Computed values

1. chalcopyrite silver gallium selenide, evaluated at temperature T = 300 K: DFT (r2SCAN) lattice thermal conductivity 0.83 W/(m·K), kL (no isotope scattering) 0.83 W/(m·K), κL at 100 nm grain size 0.66 W/(m·K), thermal diffusivity of the lattice 0.52 mm²/s, constant-volume volumetric heat capacity ρc_v 1.59 MJ/(m³ K), heat-capacity-weighted mean anharmonic linewidth relative to frequency (%) 5.1 [experiment: thermal conductivity = 1.1 W/(m K) (295 K, earlier value)]